DFT results

Calculations on ordered SrSb₀.₅As₂.₅ (Cm, No. 8) with HSE (remark: doubtful: it includes the strain energy of another functional's geometry) yield a formation energy of -0.63 eV per atom.

Calculations on Sr₃SeS₂ (P-3m1, No. 164) with r2SCAN+rVV10 yield a formation energy of -2.45 eV per atom.

Calculations on V4MnAl (C2/m) with r²SCAN yield a formation energy of -0.14 eV per atom.

Calculations on TiSnF₆ (Fm-3m, No. 225) with r²SCAN yield a formation energy of -3.18 eV per atom.

With vdW-DF3-opt2, we obtain for KAg2PS4 (I-42m) a formation energy of -0.51 eV per atom.

Calculations on brannerite-type manganese metavanadate with r2SCAN+U yield a formation energy of -2.33 eV per atom. Experimentally, MnV2O6 (C2/m) has a formation enthalpy of -2.303 eV/atom (298 K, calorimetry).

Calculations on RuHf₂Si₂ (Immm, No. 71) with GGA-PBEsol yield a formation energy of -0.91 eV per atom.

With r²SCAN, we obtain for Ni₂Mg₂Y (I4/mmm, No. 139) a formation energy of -0.17 eV per atom.

With r²SCAN, we obtain for Zn₆HfSc (Amm2, No. 38) a formation energy of -0.29 eV per atom.

Calculations on BaBiO2I (Cmcm) with r²SCAN yield a formation energy of -2.02 eV per atom.

Calculations on NiCu3Ga (Cmcm) with r²SCAN yield a formation energy of -0.05 eV per atom.

With PBEsol+D3, we obtain for BiLiBa (P6₃/mmc, No. 194) (remark: doubtful: it includes the strain energy of another functional's geometry) a formation energy of -0.89 eV per atom.

With BLYP, we obtain for C15 Al₂Ca a formation energy of -0.41 eV per atom. As measured, Al2Ca (Fd-3m) has a formation enthalpy of -100 kJ/mol.

With HSE, we obtain for VTiTa₂N₄ (P4mm, No. 99) (remark: doubtful: it includes the strain energy of another functional's geometry) a formation energy of -1.19 eV per atom.

Calculations on PdRh₂Zr₃ (P4/mmm, No. 123) with r²SCAN yield a formation energy of -0.73 eV per atom.

Calculations on mohite (dicopper tin trisulfide) with r2SCAN+rVV10 yield a formation energy of -0.43 eV per atom. In experiments on Cu2SnS3 (Cc), the formation enthalpy is -264 kJ/mol (from its formation enthalpy from sulphides).